Q: What does r2SCAN meta-GGA give for AgBi₂SbO₆ [R3]?
A: The powder d is 6.52 pm/V, the largest d with pump and harmonic polarised alike is 9.59 pm/V and the Miller ratio is 0.071 pm/V.

Q: What does r2SCAN meta-GGA give for WCo3Ni4 [I4/mmm]?
A: The absorption of a small sphere in water (400 to 700 nm) is 8.4 μm²/μm³ and the absorption of a small sphere in water (700 to 1350 nm) is 2.4 μm²/μm³.

Task: estimate the GGA-PBEsol result for Cd₃Sn₄S₃Se₄ [R3m].
Answer: formation energy -0.5 eV/atom

Task: estimate the r2SCAN meta-GGA result for the (110) surface of C15 CaNi₂ (Ni-terminated, with CaNi beneath).
Answer: work function 3.9 eV

Q: What does HSE06 hybrid DFT give for Ba₂SrO₃ [P3̄m1]?
A: The electronic permittivity is 3.60, the refractive index is 1.90, the birefringence is 0.000, the reflectance below the gap is 0.096 and the electronic polarisability is 13.2 Å³ per formula unit.

Q: What does vdW-DF2 give for Mg₃TlInGa₃ [C2]?
A: The density of states within about 0.4 eV of the Fermi level is 0.394 states/eV per atom.

Q: What does r2SCAN meta-GGA give for LiCa₂PuS₄ [P2/m]?
A: The sizes of spin moments (with spin-orbit coupling, Pu) is 4.52 μB and the net spin moment (with spin-orbit coupling) is 4.84 μB per formula unit.

Task: estimate the r2SCAN meta-GGA result for Sr2Cu2FeAlO7 [Ima2].
Answer: Neel temperature 260 K, mean field temperature 680 K, Curie Weiss temperature -661 K, magnon bandwidth 358 meV, fastest magnon speed 46 km/s and slowest magnon speed 13 km/s

Task: estimate the r2SCAN+rVV10 result for the ThIr₅(101̄0)/Au(111) interface.
Answer: work of separation 3.16 J/m², shortest distance across 2.72 Å and contact potential -1.62 eV

Task: estimate the vdW-DF result for Au₃Al [I4/mmm].
Answer: density of states within about 0.2 eV of the Fermi level 0.322 states/eV per atom and mean Fermi velocity 10.37 10⁵ m/s

Task: estimate the r2SCAN meta-GGA result for Zr4AuN2 [Cmcm].
Answer: elastic constant (C11) 314 GPa, elastic constant (C12) 138 GPa, elastic constant (C13) 116 GPa, elastic constant (C22) 290 GPa, elastic constant (C23) 132 GPa and elastic constant (C33) 302 GPa

Q: What does r2SCAN+rVV10 give for PbGeSe₂ [Cm]?
A: The bulk modulus is 28 GPa.

Q: What does r2SCAN+rVV10 give for In₃AsSe₃ [Pmn2₁] (at 600 K)?
A: The lattice thermal conductivity (a) is 1.6 W/(m K), the lattice thermal conductivity (b) is 0.61 W/(m K) and the lattice thermal conductivity (c) is 0.80 W/(m K).

Task: estimate the GGA-PBEsol result for Cr2Ru3Ga [P4/mmm].
Answer: magnetic moment 0.5 μB/atom

Task: estimate the HSE06 hybrid DFT result for a S vacancy in CuAlSeS [I2₁2₁2₁].
Answer: transition level above valence band (+2/0) 0.53 eV, transition level below conduction band (+2/0) 2.09 eV, transition level above valence band (0/-1) 1.84 eV, transition level below conduction band (0/-1) 0.79 eV, transition level above valence band (-1/-2) 2.38 eV and transition level below conduction band (-1/-2) 0.24 eV

Q: What does HSE06 hybrid DFT give for the (101̄2) surface of Ca₂MgO₃ [P3̄m1] (Ca₂MgO₃-terminated, with Ca₂MgO₃ beneath, from the bulk band edges)?
A: The surface ionization energy is 5.1 eV.

Task: estimate the r2SCAN meta-GGA result for B2PN [I-42d].
Answer: computed band gap 2.7 eV

Q: What does r2SCAN meta-GGA give for Mn₂Pd₄Cu₃ [C2/m]?
A: The states at the Fermi level per eV per atom of its element (Mn 3d) is 0.19, the states at the Fermi level per eV per atom of its element (Pd 4d) is 0.14 and the states at the Fermi level per eV per atom of its element (Cu 3d) is 0.077.

Task: estimate the r2SCAN+rVV10 result for non-crystalline Ge₁₅Sb₁₈Se₆₇ (remark: a learned potential made the glass; its conductivities tend to be high).
Answer: Cahill-Pohl minimum thermal conductivity at 300 K 0.25 W/(m K), Cahill-Pohl minimum thermal conductivity at high temperature 0.25 W/(m K), longitudinal speed of sound 2.17 km/s and transverse speed of sound 1.16 km/s

Q: What does r2SCAN meta-GGA give for KAl(CO3)2 [R-3] (at 300 K)?
A: The cubic forces at classical thermal displacements percent of harmonic is 12, the four phonon percent of heat carrying phonons scattering is 12 and the tunnelling percent of conductivity is 5.

Q: What does r2SCAN+rVV10 give for K8BeZr6Cl20 [Fm-3m]?
A: The nearest neighbours (Be–Zr) is 2.33 Å, the nearest neighbours (Zr–Cl) is 2.60 Å and the nearest neighbours (K–Cl) is 2.93 Å.

Q: What does optB88-vdW give for CrB-type vanadium monoboride [Cmcm] (+1.2% biaxial strain in the (100) plane)?
A: The volume is 9 Å³/atom.
Experimentally, unstrained VB (Cmcm) has a volume of 9.16 Å³/atom (295 K, diffraction).

Q: What does r2SCAN+rVV10 with HSE06 band edges give for a VNi₃(101) contact to trigonal Pr₂O₃(0001) (remark: this method failed a lab check: a barrier's change between two metals on one substrate; 4f levels left out)?
A: The electron barrier is 1.08 eV and the hole barrier is 4.11 eV.

Q: What does r2SCAN+U give for La4Co3FeO12 [P-1]?
A: The largest atomic moment is 3.88 μB, the magnetisation is 0.45 T and the lead of parallel spins over the best other order is 24 meV per magnetic atom.